Formula	Symmetry	System	Method	Remark	Result	measured
C15 Al2Ca	-	-	r²SCAN	-	cell volume per atom 21 Å³/atom	volume 21.49 Å³/atom (diffraction)
Eu2Cd2As3	C2/m	-	r2SCAN+rVV10	-	cell volume per atom 25 Å³/atom	volume 25.76 Å³/atom (300 K, diffraction)
alpha-Zn2BaAs2	-	negative charge carriers (e⁻)	r2SCAN+SOC	The undoped crystal's own electrons and holes change the coefficient by 10 μV/K or more up to 10¹⁸ per cm³ at 600 K and up to 10¹⁹ at 900 K, and the second set's often at heavier doping and lower temperature too. Those values hang on the gap, and on giving electrons and holes the same relaxation time. r2SCAN usually makes a gap too narrow. HSE06 gives these bands a gap of 0.72 eV	thermoelectric power at 600 K and a carrier density of 1e+18 cm⁻³ -447 μV/K; thermoelectric power at 600 K and a carrier density of 1e+19 cm⁻³ -296 μV/K; thermoelectric power at 600 K and a carrier density of 1e+20 cm⁻³ -128 μV/K	-
Cu2ZnSi0.125Ge0.875S4	Pmn2_1	configurationally random alloy	HSE	-	Ec(k ≈ (0, 0, 0.4)) − E_VBM 2.13 eV; Ec(k ≈ (0, 0.5, 0.34)) − E_VBM 2.29 eV	-
Al3CuAs2Te2	P-4m2	-	HSE	-	total magnetic moment per atom 0.0 μB/atom	-
GeP2Se6	R3	at 600 K	r2SCAN+rVV10	-	cubic anharmonic force as a percentage of the harmonic force at classical thermal displacements 25; percent 4-phonon contribution to τ⁻¹ of heat-carrying phonons 11; coherences' conductivity κC as a percentage of total lattice thermal conductivity 9	-
P6_3/mmc C(0001)/Fddd RuGa2(010)	-	-	r2SCAN+rVV10	-	shortest interatomic distance across the interface 3.24 angstrom; dipole potential step across the interface -0.908 eV	-
Ga2LaSr	P2_1/m	-	r²SCAN	metallic, and in good metals electrons carry most of the heat	B/G 1.61; longitudinal speed of sound 3.75 km/s; vt 2.19 km/s; Debye-averaged speed of sound 2.43 km/s; TD 233 K; lower limit of lattice thermal conductivity 0.47 W m⁻¹ K⁻¹	-
La3CaBa4Te8	R-3m	-	r2SCAN+rVV10	-	DOS(EF) 0.42 per eV per atom	-
Ba3NF3	P2_1/m	Ba interstitial, reservoirs: phases into which the host would decompose	r2SCAN with HSE06 band edges	-	formation energy at the VBM for charge state 0 2.92 eV	-
MoV4Ti	F-43m	-	r²SCAN	-	Vzz at the Ti nucleus 0.00 ×10²¹ V/m²; Vzz at the V nucleus 3.66 ×10²¹ V/m²; asymmetry parameter η of the V EFG tensor 0.00; V NQCC (absolute value) 4.60 MHz; max. NQR freq. (V) 0.986 MHz; Vzz at the Mo nucleus 0.00 ×10²¹ V/m²	-
SnPtV2Sb2	Cmcm	-	r²SCAN	-	density 8.67 g/cm3; E_compound − E_competing phases 165 meV/atom; cohesive energy of the solid 4.12 eV atom⁻¹; total DOS at the Fermi energy 0.55 per eV per atom	-
orthorhombic LaTiO3	Pnma	-	r2SCAN+U	-	maximum altermagnetic splitting ΔE_max 0.03 eV; average altermagnetic (AM) splitting of opposite-spin bands 0.010 eV; stabilization energy of the best altermagnetic state over the best non-altermagnetic state 2.2 meV per magnetic atom	-
LiCrP2O7 (lithium chromium pyrophosphate)	C2	-	r2SCAN+U	-	cell volume per atom 10 Å³/atom	LiCrP2O7 (P21): volume 11.33 Å³/atom (295 K, diffraction)
TaMo2B2	P4/mbm	(201) surface, ending in B over Mo	r²SCAN	-	work function Φ 4.5 eV	-
Tl5Sm3	Cmcm	-	r²SCAN	-	mean atoms-in-molecules (AIM) charge on Sm 1.41 e; mean atoms-in-molecules (AIM) charge on Tl -0.85 e	-
MnCuLa2O6	C2/m	-	r2SCAN+U and HSE06	-	clamped-ion dielectric permittivity ε(∞) 5.75; ionic contribution to the dielectric constant 18.2; RI 2.40; refractive index anisotropy (Δn) 0.088; reflectance in the transparent region below the gap 0.169; high-frequency polarizability α∞ 17.3 Å³ per formula unit	-
Ti2Pd9Sb	P4/mmm	-	r²SCAN	-	ρ × λ (worst axis) 49.3 ×10⁻¹⁶ Ω m²	-
CdPt5	Cmmm	-	r2SCAN+rVV10	-	shear modulus of elasticity 69 GPa; Young's modulus E 190 GPa	-
CdTi2	I4/mmm	-	r²SCAN	-	average Bader volume per Ti atom 15.0 Å3; average Bader volume per Cd atom 23.3 Å3	-
SnKS3	P-1	-	r2SCAN+rVV10	-	3p orbital population per K atom (occupied states) 6.0; centre of gravity of the occupied K 3p states with respect to the top of the valence band -13.22 eV; 5s orbital population per Sn atom (occupied states) 1.2; centre of gravity of the occupied Sn 5s states with respect to the top of the valence band -8.09 eV; 5p orbital population per Sn atom (occupied states) 2.0; 3p orbital population per S atom (occupied states) 4.7	-
Ga2Ba5As	I4/mcm	-	r²SCAN	-	cell volume per atom 38 Å³/atom	-
Fe2Co	P-3m1	-	r2SCAN+SOC	-	orbital moment per Co atom (M ∥ c) 0.063 Bohr magnetons; local orbital moment on Co for spin quantisation along the a axis 0.063 Bohr magnetons	-
Pt8RhV2	C2/m	-	r²SCAN	-	bare plasma frequency ωpl 3.49 eV; RMS Fermi velocity 2.67 ×10⁵ m/s; product of resistivity and mean free path 12.2 ×10⁻¹⁶ Ω m²; ħω_p,min 2.91 eV; plasma frequency along the direction where it is highest 3.84 eV; resistivity scaling figure of merit ρλ for the best axis 10.5 ×10⁻¹⁶ Ω m²	-
ZnNi(CN)4	P42/mcm	(100) surface, ending in half a plane of Zn over 2 N, from the bulk band edges	HSE	-	surface electron affinity χ 3.1 eV	-
RuAl(110)–1L-WSi2N4 interface	-	-	r2SCAN+rVV10	-	unrelaxed work of separation W_sep 0.415 J/m2; monolayer–substrate separation 3.33 angstrom; WF of the contact 4.88 eV; change in vacuum level upon adsorption of the 2D material -0.776 eV	-
ZnO (zinc oxide)	-	Al–vacancy defect pair (Al_Zn–V_Zn)	PBE0	-	binding energy of the complex (isolated defects minus complex) for (Al_Zn–V_Zn) (q = +1) from Al_Zn (q = +1) + V_Zn (q = 0) 0.46 eV; binding energy of the complex (isolated defects minus complex) for (Al_Zn–V_Zn) (q = 0) from Al_Zn (q = +1) + V_Zn (q = -1) 0.81 eV; binding energy of the complex (isolated defects minus complex) for (Al_Zn–V_Zn) (q = -1) from Al_Zn (q = +1) + V_Zn (q = -2) 1.14 eV	-
Pd3FeB4	Pmm2	-	DFT-LDA	-	total magnetic moment per atom 0.1 μB/atom	-
Pb2PO4Cl	P2_1/c	-	r²SCAN	-	cell volume per atom 18 Å³/atom	-
Cu3PdLa2P4	P-4m2	-	r²SCAN	-	shear modulus of elasticity 41.0 GPa; Young's modulus E 110 GPa; Poisson ratio (ν) 0.34; density 6.81 g/cm3; B 117 GPa; universal anisotropy index (5G_V/GR + KV/KR − 6) 0.63	-
a-Se0.92As0.08	-	-	r2SCAN+rVV10	a learned potential made the glass	density 4.21 g/cm3	-
Al7Ni2Y3	R-3m	-	r²SCAN	-	CIE 1976 lightness 78; a* (CIELAB colour) 0.00; CIELAB b* (+ yellow, − blue) -1; chroma (C*ab) 1	-